First-principles data

Within HSE06+D3(BJ), SbTeBr [C2/m] is found to have a calculated widest gap near the Fermi level of 1.193 eV and a calculated gap between filled and empty levels of 1.193 eV. Ni7Pt5 [P1] was studied in r2SCAN, where its mean Bader basin volume (Ni) equals 10.5 Å³. ThGe₂ [Cmcm] was studied in r2SCAN, where its density equals 8.86 g/cm³, its energy above competing phases equals 22 meV/atom, its cohesive energy equals 5.21 eV/atom and its states at Fermi level equals 0.33 per eV per atom. When it is measured, the density is 8.66 g/cm³ (ZrSi2 type, X-ray). Within LDA+U, Co substituting for Nb in LiNbO2 [P63/mmc] (1 in 8) is found to have a net spin moment of the cell of 3.994 μB and a largest spin moment on one atom of 2.424 μB. Ga₂AlN₃ [Cm] (ordered Cm structure with 50% unlike-atom pairs) was studied in PBEsol, where its energy relative to the Cm order with 44% unlike pairs equals -1.599 meV/atom. Mg₄Rh [I4/m] was studied in r2SCAN, where its electrons per atom (filled shells, Rh 4d) equals 9.0 and its band centre from the Fermi level (filled shells, Rh 4d) equals -2.23 eV. Ca₄BiAsN [I4mm] was studied in r²SCAN+rVV10, where its colour CIELAB (L*) equals 45, its colour CIELAB (a*) equals -4, its colour CIELAB (b*) equals -18 and its colour CIELAB (C*) equals 19. La₃YO [Pm3̄m] was studied in r2SCAN, where its volume equals 28.0 Å³/atom. BeGeN2 [I-42d] was studied in HSE06, where its calculated band gap equals 4.46 eV. In the lab, BeGeN2 (Pmc21) shows a band gap of 4.9 eV (powder, diffuse reflectance). CaCu₃Ga₂ [P6/mmm] was studied in r2SCAN, where its energy of formation equals -0.28 eV/atom. ZrSi₂ [Pnma] was studied in r2SCAN, where its electron phonon coupling lambda equals 0.16, its three lowest branches share of lambda equals 17 %, its superconducting temperature equals 0.00 K, its superconducting temperature anisotropic equals 0.00 K, its Sommerfeld coefficient with phonon enhancement equals 1.0 mJ/(K² mol of formula units) and its states of both spins at Fermi level equals 0.13 per eV per atom. SrMg₅In₆ [Cmmm] was studied in r2SCAN, where its reflectance (450 nm) equals 74 %, its reflectance (550 nm) equals 76 %, its reflectance (633 nm) equals 80 % and its reflectance (650 nm) equals 80 %. YNiSn₂ [Immm] was studied in r2SCAN, where its unscreened plasma energy of free electrons equals 3.81 eV, its least unscreened plasma energy over polarisations equals 2.80 eV, its lowest plasmon equals 14.50 eV, its sunlight absorbed by an opaque piece equals 46 %, its daylight through a 10 nm film equals 23 % and its width of hyperbolic range equals 0.00 eV. Rb2CdZnF6 [Fm-3m] was studied in HSE06, where its energy of formation equals -2.63 eV/atom. Within PBEsol, BaLaAl₂O₆ [P4/mmm] is found to have a density of states within about 0.4 eV of the Fermi level of 0.621 states/eV per atom. Holes in LiSO₃F [C2/m] was studied in HSE06 + SOC (remark: The holes are so heavy that they may hop rather than move in bands, which the calculation assumes), where its Seebeck coefficient at 900 K (doping 1e+18 per cm³) equals 840 μV/K, its Seebeck coefficient at 900 K (doping 1e+19 per cm³) equals 642 μV/K, its Seebeck coefficient at 900 K (doping 1e+20 per cm³) equals 444 μV/K and its Seebeck coefficient at 900 K (doping 1e+21 per cm³) equals 245 μV/K. SrBi₂O₆ [P3̄1m] (start: r²SCAN) was studied in GW (G₀W₀@r²SCAN), where its calculated band gap equals 3.10 eV. Measurements on it find a band gap of 1.93 eV (PbSb2O6 type). Within r2SCAN, Ba2In3Ge [Cm] is found to have a states at the Fermi level per eV per atom of its element (Ba 5d) of 0.39, a states at the Fermi level per eV per atom of its element (In 5s) of 0.030, a states at the Fermi level per eV per atom of its element (In 5p) of 0.31, a states at the Fermi level per eV per atom of its element (Ge 4s) of 0.035 and a states at the Fermi level per eV per atom of its element (Ge 4p) of 0.39. Holes in C16H16N2O10Zn [P1] was studied in r²SCAN + SOC (remark: The holes are so heavy that they may hop rather than move in bands, which the calculation assumes), where its Seebeck coefficient at 600 K (doping 1e+18 per cm³) equals 801 μV/K, its Seebeck coefficient at 600 K (doping 1e+19 per cm³) equals 603 μV/K, its Seebeck coefficient at 600 K (doping 1e+20 per cm³) equals 404 μV/K and its Seebeck coefficient at 600 K (doping 1e+21 per cm³) equals 206 μV/K. Ca₃Rh₂ [I4/mmm] (ISPIN = 1) was studied in r2SCAN, where its volume equals 23.9 Å³/atom. Within r²SCAN+rVV10, C11H10BrF3N2O3S [P-1] is found to have an energy above hull of 330 meV/atom, a cohesive energy of 4.71 eV/atom and a density of 1.88 g/cm³. LaRhAuSn2 [P4/nmm] was studied in r2SCAN, where its energy of formation equals -0.78 eV/atom. Within r²SCAN with HSE06 band edges, interstitial Pb in PbTiO3 [C2/c] (in the growth that favours it most) (remark: further charges may be stable) is found to have a formation energy with Fermi level at valence band top (charge +4) of -4.58 eV, a formation energy with Fermi level at valence band top (charge +2) of -3.24 eV, a formation energy with Fermi level at valence band top (charge +1) of -0.94 eV, a formation energy with Fermi level at valence band top (charge 0) of 1.83 eV, a formation energy with Fermi level at valence band top (charge -1) of 5.47 eV and a formation energy with Fermi level at valence band top (charge -2) of 8.07 eV. Within HSE06, the NaBC₆H₃F₅ (001) surface [P2₁] (top layer F, then F and C, from the bulk band edges) is found to have a surface ionization energy of 7.47 eV. BaGa2Ge2O8 [P21/c] was studied in r²SCAN + SOC, where its valence spin splitting equals 0.00 meV, its valence spin splitting coefficient α equals 0.00 eV Å, its conduction spin splitting equals 0.00 meV and its conduction spin splitting coefficient α equals 0.00 eV Å. Within r2SCAN, MgAg₁₄Au [Amm2] is found to have a plasma frequency of 7.33 eV, a rms Fermi velocity of 11.7 ×10⁵ m/s, a resistivity times mean free path of 11.4 ×10⁻¹⁶ Ω m², a lowest plasma frequency of 6.73 eV, a highest plasma frequency of 7.68 eV and a resistivity times mean free path along best axis of 10.5 ×10⁻¹⁶ Ω m². ScPd on Si(111) was studied in r²SCAN with HSE06 band edges (remark: this method failed its lab check), where its electron barrier equals 0.25 eV and its hole barrier equals 0.87 eV. amorphous Sb29As21Se32Te18 was studied in r²SCAN with HSE06's shift (remark: a learned potential made the glass), where its refractive index at 1550 nm equals 3.950. AlN [F-43m] was studied in r2SCAN, where its Debye mean of the sound speeds equals 6.92 km/s, its highest sound speed in any direction equals 12.03 km/s, its lowest sound speed in any direction equals 4.73 km/s, its acoustic impedance of a polycrystal equals 35.5 MRayl and its least lattice thermal conductivity at 300 K by Cahill's model equals 1.66 W/(m K). Experiment gives AlN (P63mc) a mean speed of sound of 7.092 km/s (single crystal, average of measured single-crystal elastic constants). Within r²SCAN+rVV10, Y₆SbAs₂Se₃ [C2/m] is found to have an interband ε2 (0.5 eV) of 26, an interband ε2 (0.75 eV) of 7.0, an interband ε2 (1 eV) of 2.8, an interband ε2 (1.25 eV) of 1.6, an interband ε2 (1.5 eV) of 1.1 and an interband ε2 (2 eV) of 2.6. Within r²SCAN+U+rVV10, TlNiInCl₆ [P312] is found to have a nearest neighbours (Ni–Cl) of 2.42 Å, a nearest neighbours (In–Cl) of 2.52 Å and a nearest neighbours (Tl–Cl) of 3.15 Å. Zn2La2CuAgP4 [Cm] was studied in PBEsol, where its lowest optical phonon at the zone centre (negative if imaginary) equals 71.70 cm⁻¹.